rhombohedral NiAl<sub>2</sub>Se<sub>4</sub> in No. 166 by r²SCAN+rVV10 → net moment 0.00 μB per atom
orthorhombic MnCrTeO<sub>6</sub> in No. 18 by r²SCAN+U+rVV10 → net moment 0.00 μB per atom
orthorhombic Cs<sub>2</sub>CuNbTe<sub>4</sub> in No. 70 by r²SCAN+rVV10 → net moment 0.00 μB per atom
triclinic CuSeO<sub>3</sub> in No. 2 by r²SCAN+U → net moment 0.00 μB per atom [measured: CuSeO3 (Pnma): saturation moment per atom 0.14 μB (powder, magnetometry)]